DFT results

- chalcopyrite zinc tin antimonide: DFT (PBEsol) theoretical band-gap energy 0.0 eV; vs observed: band gap 0.4 eV
- NaNiNpS3 [No. 63]: HSE06 hybrid DFT theoretical band-gap energy 1.4 eV
- NaFeTaSe3 [P21/m]: r2SCAN meta-GGA theoretical band-gap energy 0.3 eV
- Ca3OsN3 [P63/m]: HSE06 hybrid DFT theoretical band-gap energy 0.0 eV